NaAcOBr2 [P4/nmm, No. 129] / r2SCAN+rVV10 / energy above hull (E_hull): 26 meV per atom / energy of cohesion: 4.86 eV atom⁻¹ / ρ_calc: 5.68 g/cm3 / spin-orbit-corrected formation energy per atom: -2.699 eV atom⁻¹
InGaBr4 [P2/c, No. 13] / r2SCAN+rVV10 / computed electronic band gap: 3.0 eV
Rb2Os3TaO12 [R-3m, No. 166] / DFT-HSE06 / computed electronic band gap: 1.0 eV
V2SiO5 [P-1, No. 2] / DFT-r2SCAN / ρ_calc: 4.21 g/cm3 / E_hull (compound itself excluded from the hull): 19 meV per atom / energy of cohesion: 6.30 eV atom⁻¹
LaRhCuGa2 [I-4m2, No. 119] / DFT-r2SCAN / CIELAB lightness L*: 76 / a* coordinate in CIELAB color space: 4 / b*: 7 / colour coordinate C* (CIELAB): 8
K2CeReO6 [P4mm, No. 99] / DFT-HSE06 / computed min. direct gap: 1.32 eV
C15 CuBe2 / DFT-r2SCAN / K0: 146 GPa
Ti4Ni2As3 [Amm2] / PBEsol+DMFT at 600 K with a fixed double counting, paramagnetic / band gap of the paramagnetic state from DMFT: 0.0 eV / m*/m_DFT from DMFT: 1.25 / linear specific-heat coefficient γ (DMFT, per f.u.): 16.8 mJ/(mol K²) / DMFT instantaneous local magnetic moment: 1.648 Bohr magnetons / long-time local moment from DMFT: 0.16 Bohr magnetons
CaAg2Sn [Fm-3m, No. 225] / DFT-r2SCAN / imaginary dielectric function ε2 (interband only) at 0.5 eV: 14 / imaginary dielectric function ε2 (interband only) at 0.75 eV: 19 / imaginary dielectric function ε2 (interband only) at 1 eV: 25 / imaginary dielectric function ε2 (interband only) at 1.25 eV: 21 / imaginary dielectric function ε2 (interband only) at 1.5 eV: 22 / imaginary dielectric function ε2 (interband only) at 2 eV: 37
(H3O)MgZr2(HSO4)(SO4)5·3H2O [P1, No. 1] / a hybrid's calculation of manganese's light (HSE06 ΔSCF on r2SCAN+U's structure, scaled to measurement) / photon energy of Mn(II) emission: 1.935 eV
CsBF4 (cesium fluoroborate) [Pnma, No. 62], F-site O, Wyckoff site 4c, atomic coordinates 0.12, 0.25, 0.56 / r2SCAN with HSE06 band edges / (+2/+1) charge transition level below the CBM: 9.44 eV / (+1/0) charge transition level above the VBM: 1.83 eV / (+1/0) charge transition level below the CBM: 8.21 eV / (0/-1) charge transition level above the VBM: 5.26 eV / (0/-1) charge transition level below the CBM: 4.78 eV
Fe2Co5Be [Pbam] / DFT-r2SCAN / total magnetic moment per atom: 1.8 μ_B/atom
YHf2Rh3 [P4/mmm] / DFT-r2SCAN / atomic volume: 18 A^3/atom
RbNdMo2O8 [Pbcn], interstitial O / DFT-HSE06 (remark: 4f levels left out) / (+2/+1) charge transition level above the VBM: 1.26 eV / (+2/+1) charge transition level below the CBM: 3.87 eV / (+1/0) charge transition level above the VBM: 1.45 eV / (+1/0) charge transition level below the CBM: 3.68 eV / (0/-2) charge transition level above the VBM: 3.21 eV / (0/-2) charge transition level below the CBM: 1.92 eV
ScZrP2 [R-3m, No. 166] / MACE-MPA-0 (machine-learned potential) / G_Hill: 82.32 GPa / VRH Young's modulus: 197.3 GPa / C11: 216.1 GPa / C12: 44.27 GPa / C13: 67.84 GPa / C33: 189.9 GPa
HfTaNiSi3 [Amm2, No. 38] / DFT-HSE06 / formation enthalpy: -0.5 eV atom⁻¹
TbRu2Si2 [I4/mmm] / DFT-r2SCAN / reflectance (λ = 450 nm): 37 % / reflectance (λ = 550 nm): 46 % / reflectance (λ = 633 nm): 47 % / reflectance (λ = 650 nm): 46 %
MgVFe4 [F-43m] / DFT-r2SCAN / reflectance (λ = 450 nm): 60 % / reflectance (λ = 550 nm): 56 % / reflectance (λ = 633 nm): 60 % / reflectance (λ = 650 nm): 59 %
GaAlTeS [P3m1] / HSE06+D3(BJ) / atomic volume: 25 A^3/atom
ScAs3S6 [R3m, No. 160] / r2SCAN+D3(BJ) (remark: without LO-TO splitting) / ω_max(Γ): 381 cm⁻¹
Ba2YScTe5 [Cmc2_1, No. 36] / r2SCAN+rVV10 / elastic shear modulus: 18.7 GPa / Young's modulus (Y): 47.9 GPa / Poisson ratio: 0.28 / ρ_calc: 5.42 g/cm3 / B: 35.4 GPa / elastic anisotropy index Aᵁ: 0.41
Cd2ZnO3 [Imm2, No. 44] / DFT-r2SCAN / first-neighbor distance r(Zn–O): 1.96 Å / first-neighbor distance r(Cd–O): 2.19 Å
ThOHCl [R-3m, No. 166] / SevenNet-0+D3(BJ) (machine-learned potential) (remark: without LO-TO splitting) / ω_max(Γ): 1454 cm⁻¹
CaFeO2I [C2/m] / r2SCAN+U / maximum sphere-projected spin moment: 3.81 Bohr magnetons
K2Li14Pb3O14 [Immm, No. 71] / DFT-r2SCAN / electron mass parallel to the a-axis: 0.46 m₀ / electron effective mass me* along the b direction: 0.70 m₀ / electron effective mass along c: 0.72 m₀
SrCaAl4 [F-43m] / DFT-r2SCAN / intrinsic coherence length ξ0 from r²SCAN: 1962 nm / r2SCAN London penetration depth λL in the clean limit: 42 nm / electron–phonon coupling constant times mean square phonon energy in r2SCAN: 231 meV² / ω_log (r2SCAN): 21.9 meV
TaMnIrGa [F-43m] / DFT-r2SCAN / total magnetic moment per atom: 0.0 μ_B/atom
SnFe3Ge2 [P6/mmm], -1.5% uniaxial strain along [11-20], other dimensions held / rev-vdW-DF2 / total magnetic moment per atom: 0.6 μ_B/atom
Zr2Al4C5 [R-3m], (0001) surface / r2SCAN+D4 / electron work function: 4.2 eV
CsZnAs [C2/m, No. 12] / PET-MAD-S 1.6+D3(BJ) (machine-learned potential) / atomic volume: 32 A^3/atom
Mg2Rh2Ga3 [C2/m, No. 12] / DFT-r2SCAN / Re(ε) at 633 nm: -0.37 / imaginary permittivity ε″ at 633 nm: 13
La3TiSe6 [Cmc21] / r2SCAN+rVV10 / average electron effective mass: 3.70 m₀